Calculated properties

Within r2SCAN, V₆CoGa (space group Pm3̄, No. 200) is found to have a volume per atom of 12.8 Å^3/atom.
Within SCAN+rVV10, NbCu₂Co (space group P4/mmm, No. 123) is found to have a volume per atom of 12.6 Å^3/atom.
Within r2SCAN, Na₂Fe₂OSe₂ (space group I4/mmm, No. 139) is found to have a volume per atom of 17.4 Å^3/atom.
YRh3Sn2 (space group P6mm) was studied in PET-OMat-S (machine-learned potential), where its volume per atom equals 20.1 Å^3/atom.
In₄Te₃ (tetraindium tritelluride) (space group Pnnm, No. 58) ((100)-plane biaxial strain: -4.5%) was studied in PET-OMat-S+D3(BJ) (machine-learned potential), where its volume per atom equals 30.0 Å^3/atom. As measured, unstrained In4Te3 (Pnnm) has a volume of 31.62 Å³/atom (diffraction).
Within r²SCAN+rVV10, CsCeGeS4 (space group P21/m) is found to have a volume per atom of 28.1 Å^3/atom.
Zn₂Cd₃SSe₄ (space group Imm2, No. 44) ((001)-plane biaxial strain: +1.5%) was studied in Stillinger-Weber (force field), where its volume per atom equals 25.5 Å^3/atom.
Ca₃PtAu₃ (space group C2/m, No. 12) was studied in r2SCAN, where its volume per atom equals 23.6 Å^3/atom.
Mo₃RuIrPt (space group Amm2, No. 38) (-1.2% uniaxial deformation along [001]) was studied in PET-OMat-S (machine-learned potential), where its volume per atom equals 15.0 Å^3/atom.
Within r²SCAN+U+rVV10, Tl₂VBr₄ (space group Pbam, No. 55) is found to have a volume per atom of 30.2 Å^3/atom.
MgLaAu₂Zn₂ (space group C2/m, No. 12) was studied in LDA, where its volume per atom equals 19.3 Å^3/atom.
Within PBEsol, BaPdZn₂Ga (space group Imm2, No. 44) (P = 2 GPa) is found to have a volume per atom of 20.2 Å^3/atom.
Cu₂O₃ (copper(III) oxide) (space group R3̄c, No. 167) was studied in r²SCAN+U, where its volume per atom equals 9.4 Å^3/atom.
Within r2SCAN, Tl₂UTe₂O₈ (space group P1̄, No. 2) is found to have a volume per atom of 18.8 Å^3/atom. In experiments on it, the volume is 18.12 Å³/atom (diffraction).
Within r2SCAN, TaTi₂SiC₄ (space group P3m1, No. 156) ((101̄0)-plane biaxial strain: -3%) is found to have a volume per atom of 12.3 Å^3/atom.
Within r2SCAN, Ti₄Nb₂In₃C₃ (space group C2/c, No. 15) is found to have a volume per atom of 15.3 Å^3/atom.